Calculated properties

crystal	space group	system	functional	calculated smallest direct gap [eV]	experiment
Ta₂O₅	Cmmm	-	HISS	5.123	Ta2O5 (Amm2): band gap 4.0 eV (powder, diffuse reflectance)
Y₂S₃	P3̄m1	-	LC-ωPBE	7.704	Y2S3 (monoclinic, P21/m): band gap 2.58 eV
La₂NAs	P4/nmm	-	HSE06 hybrid DFT	0.345	-
SrPbTeO₆	P312	sheared by +3% between the [0001] and [112̄0] axes	HSE06 hybrid DFT	3.443	-